First-principles data

PBEsol run on Ba2HfPtO6 (space group Fm-3m, #225) finished: lowest Γ-point phonon frequency excluding acoustic modes (imaginary reported as negative) = 116.8 1/cm, mean clamped-ion dielectric constant = 5.860, average linear thermal expansion coefficient at room temperature = 6.883 ppm/K, mean Gruneisen parameter ⟨γ⟩ (300 K) = 1.504, isobaric heat capacity C_p at room temperature = 204.1 J/(mol K), entropy at 298.15 K = 236.3 J/(mol K)
PBEsol+DMFT run on Cu3Ni (space group Pm-3m, #221), same cell size and shape as Cu3Al finished: Sommerfeld coefficient γ = 7.308 mJ/(mol K²)
r2SCAN run on PtAuSn2 (space group P-3m1, #164) finished: hull distance = 12 meV/atom, E_coh per atom = 4.26 eV per atom, density of states at the Fermi energy = 0.45 per eV per atom, unenhanced Sommerfeld coefficient γ = 4.24 mJ/(mol K²), crystal density = 12.16 g/cm³, formation enthalpy with spin-orbit coupling = -0.346 eV per atom
PBEsol+DMFT run on Zr3VN4 (space group Pmm2, #25) finished: Sommerfeld coefficient γ = 13.416 mJ/(mol K²)
r2SCAN run on Sr3ErRhO6 (space group R-3c, #167) finished: isochoric heat capacity C_V at T = 50 K = 41 J/(mol K), isochoric heat capacity C_V at T = 100 K = 108 J/(mol K), isochoric heat capacity C_V at T = 200 K = 190 J/(mol K), isochoric heat capacity C_V at T = 298 K = 228 J/(mol K), isochoric heat capacity C_V at T = 600 K = 261 J/(mol K), isochoric heat capacity C_V at T = 1000 K = 270 J/(mol K)
PBEsol+DMFT at 600 K with a fixed double counting run on ThCo2Ni3 (space group Cmmm, #65) finished: proportion of states on the magnetic ions at the poorer edge of the DMFT band gap, defined as 0 if the gap is absent or set by a broad band = 0.00 %, electronic heat capacity coefficient by DMFT = 42.6 mJ/(mol K²)
PBEsol+DMFT run on SrNiAuCd (space group R3m), +3% biaxial strain in the (11-20) plane finished: Sommerfeld coefficient γ = 5.468 mJ/(mol K²)
a learned potential, harmonic, at constant volume, without any electrons' part, on a structure that the potential relaxed and DFT didn't run on TaN (space group P-62m, #189) finished: MLIP harmonic C_V(298 K) = 35.4 J/(mol K) [experiment: heat capacity 41 J/(mol K) (ε, hexagonal)]
r2SCAN run on Mg2HfO4 (space group Fd-3m) finished: isochoric heat capacity C_V at T = 50 K = 14.0 J/(mol K), isochoric heat capacity C_V at T = 100 K = 44.1 J/(mol K), isochoric heat capacity C_V at T = 200 K = 100.8 J/(mol K), isochoric heat capacity C_V at T = 298 K = 130.9 J/(mol K), isochoric heat capacity C_V at T = 600 K = 161.0 J/(mol K), isochoric heat capacity C_V at T = 1000 K = 169.4 J/(mol K)
r²SCAN+rVV10 run on Er6MnBi2 (space group P-62m) finished: hull distance = 0.0 meV/atom, density of states at the Fermi energy = 0.38 per eV per atom, unenhanced Sommerfeld coefficient γ = 8.19 mJ/(mol K²), crystal density = 9.99 g/cm³, total magnetization excluding 4f moments = 0.97 μB per formula unit, formation enthalpy with spin-orbit coupling = -0.545 eV per atom
r2SCAN run on InAlPSb (space group P2221) finished: lowest Γ-point phonon frequency excluding acoustic modes (imaginary reported as negative) = 53.34 1/cm, average linear thermal expansion coefficient at room temperature = 4.528 ppm/K, mean Gruneisen parameter ⟨γ⟩ (300 K) = 0.606, isobaric heat capacity C_p at room temperature = 90.96 J/(mol K), entropy at 298.15 K = 129.20 J/(mol K)
r2SCAN run on SrPt3Au2 (space group P6/mmm, #191) finished: hull distance = 4 meV/atom, E_coh per atom = 4.84 eV per atom, density of states at the Fermi energy = 0.51 per eV per atom, unenhanced Sommerfeld coefficient γ = 7.26 mJ/(mol K²), crystal density = 15.06 g/cm³, formation enthalpy with spin-orbit coupling = -0.550 eV per atom
r2SCAN run on Mg3AuN (space group Pm-3m, #221) finished: hull distance = 81 meV/atom, E_coh per atom = 3.33 eV per atom, density of states at the Fermi energy = 0.26 per eV per atom, unenhanced Sommerfeld coefficient γ = 3.00 mJ/(mol K²), crystal density = 6.22 g/cm³, formation enthalpy with spin-orbit coupling = -0.667 eV per atom
r2SCAN run on Ta3WMo (space group C2/m, #12) finished: hull distance = 0.0 meV/atom, E_coh per atom = 7.63 eV per atom, density of states at the Fermi energy = 0.76 per eV per atom, unenhanced Sommerfeld coefficient γ = 8.90 mJ/(mol K²), crystal density = 16.07 g/cm³, formation enthalpy with spin-orbit coupling = -0.141 eV per atom
r2SCAN run on InHf3F15 (space group R-3c, #167) finished: isochoric heat capacity C_V at T = 50 K = 65 J/(mol K), isochoric heat capacity C_V at T = 100 K = 179 J/(mol K), isochoric heat capacity C_V at T = 200 K = 327 J/(mol K), isochoric heat capacity C_V at T = 298 K = 393 J/(mol K), isochoric heat capacity C_V at T = 600 K = 450 J/(mol K), isochoric heat capacity C_V at T = 1000 K = 466 J/(mol K)
r2SCAN run on Ba3Rh2Zn4 (space group C2/m, #12) finished: hull distance = 77 meV/atom, E_coh per atom = 2.84 eV per atom, density of states at the Fermi energy = 0.47 per eV per atom, unenhanced Sommerfeld coefficient γ = 10.08 mJ/(mol K²), crystal density = 6.14 g/cm³
r2SCAN run on MnCo2Al3 (space group P4/mmm, #123) finished: hull distance = 15 meV/atom, E_coh per atom = 4.36 eV per atom, density of states at the Fermi energy = 0.30 per eV per atom, unenhanced Sommerfeld coefficient γ = 4.20 mJ/(mol K²), crystal density = 5.84 g/cm³
r2SCAN run on CrMnCoSi (space group F-43m, #216) finished: hull distance = 116 meV/atom, E_coh per atom = 4.26 eV per atom, density of states at the Fermi energy = 0.29 per eV per atom, unenhanced Sommerfeld coefficient γ = 2.76 mJ/(mol K²), crystal density = 7.21 g/cm³
r2SCAN run on TaPd5Al2 (space group I4/mmm, #139) finished: hull distance = 70 meV/atom, E_coh per atom = 5.10 eV per atom, density of states at the Fermi energy = 0.43 per eV per atom, unenhanced Sommerfeld coefficient γ = 8.00 mJ/(mol K²), crystal density = 10.84 g/cm³, formation enthalpy with spin-orbit coupling = -0.644 eV per atom
PBEsol run on Ca2BiI (space group R-3m, #166) finished: entropy at 298.15 K = 186.80 J/(mol K)
r2SCAN run on LaAu6 (space group C2/c, #15) finished: hull distance = 0.0 meV/atom, E_coh per atom = 3.98 eV per atom, density of states at the Fermi energy = 0.35 per eV per atom, unenhanced Sommerfeld coefficient γ = 5.81 mJ/(mol K²), crystal density = 15.58 g/cm³, formation enthalpy with spin-orbit coupling = -0.488 eV per atom
PET-OMAD-S (machine-learned potential) run on rocksaline MgMoN2, at 12 gigapascals finished: lowest Γ-point phonon frequency excluding acoustic modes (imaginary reported as negative) = 134.8 1/cm, average linear thermal expansion coefficient at room temperature = 4.077 ppm/K, basal-plane linear expansion coefficient α_⊥ at room temperature = 3.736 ppm/K, linear thermal expansivity along c at room temperature = 4.759 ppm/K, mean Gruneisen parameter ⟨γ⟩ (300 K) = 1.291, isobaric heat capacity C_p at room temperature = 64.40 J/(mol K)
PBEsol run on GaAlAsSb (space group P3m1, #156) finished: entropy at 298.15 K = 134.20 J/(mol K)
r2SCAN run on NaPO3NH3 (space group P63) finished: phonon entropy S_ph(50 K) = 6.3 J/(mol K), phonon entropy S_ph(100 K) = 27.9 J/(mol K), phonon entropy S_ph(200 K) = 74.7 J/(mol K), phonon entropy S_ph(298 K) = 115.2 J/(mol K), phonon entropy S_ph(600 K) = 209.7 J/(mol K), phonon entropy S_ph(1000 K) = 297.9 J/(mol K)
r2SCAN run on Mn2Cu (space group P-1) finished: hull distance = 55 meV/atom, E_coh per atom = 3.51 eV per atom, density of states at the Fermi energy = 0.36 per eV per atom, unenhanced Sommerfeld coefficient γ = 2.55 mJ/(mol K²), crystal density = 7.19 g/cm³
r2SCAN run on Co3Ni8 (space group C2/m, #12) finished: hull distance = 10 meV/atom, E_coh per atom = 4.68 eV per atom, density of states at the Fermi energy = 0.84 per eV per atom, unenhanced Sommerfeld coefficient γ = 21.8 mJ/(mol K²), crystal density = 9.23 g/cm³
r²SCAN+U run on MnCr2TeO8 (space group Cmmm, #65) finished: phonon entropy S_ph(50 K) = 4 J/(mol K), phonon entropy S_ph(100 K) = 26 J/(mol K), phonon entropy S_ph(200 K) = 98 J/(mol K), phonon entropy S_ph(298 K) = 170 J/(mol K), phonon entropy S_ph(600 K) = 341 J/(mol K), phonon entropy S_ph(1000 K) = 485 J/(mol K)
PBEsol run on RbO (space group Immm, #71) finished: lowest Γ-point phonon frequency excluding acoustic modes (imaginary reported as negative) = 91.13 1/cm, average linear thermal expansion coefficient at room temperature = 28.37 ppm/K, mean Gruneisen parameter ⟨γ⟩ (300 K) = 1.445, isobaric heat capacity C_p at room temperature = 46.52 J/(mol K), entropy at 298.15 K = 71.06 J/(mol K)
PET-OMAD-S (machine-learned potential) run on Ag3Sn (space group Pm-3m, #221) finished: average linear thermal expansion coefficient at room temperature = 17.87 ppm/K, mean Gruneisen parameter ⟨γ⟩ (300 K) = 2.619, isobaric heat capacity C_p at room temperature = 101.96 J/(mol K), entropy at 298.15 K = 187.04 J/(mol K) [experiment: Ag3Sn (Pmmn): linear thermal expansion coefficient 22.2 10⁻⁶/K (289 to 509 K), standard entropy 187.5 J/(mol K) (298.15 K, solid-state EMF at 327-427 K)]
r2SCAN run on La2Pd4As3Te (space group P-4m2) finished: hull distance = 124 meV/atom, E_coh per atom = 4.45 eV per atom, density of states at the Fermi energy = 0.48 per eV per atom, unenhanced Sommerfeld coefficient γ = 11.4 mJ/(mol K²), crystal density = 8.44 g/cm³, formation enthalpy with spin-orbit coupling = -0.935 eV per atom
r2SCAN run on Ta3Cr3C (space group Fd-3m, #227) finished: hull distance = 92 meV/atom, E_coh per atom = 6.20 eV per atom, density of states at the Fermi energy = 0.14 per eV per atom, unenhanced Sommerfeld coefficient γ = 2.31 mJ/(mol K²), crystal density = 12.57 g/cm³, formation enthalpy with spin-orbit coupling = -0.214 eV per atom
r²SCAN+rVV10 run on CsLiAuSb (space group R3m) finished: hull distance = 42 meV/atom, E_coh per atom = 2.82 eV per atom, density of states at the Fermi energy = 0.02 per eV per atom, unenhanced Sommerfeld coefficient γ = 0.24 mJ/(mol K²), crystal density = 6.10 g/cm³, formation enthalpy with spin-orbit coupling = -0.572 eV per atom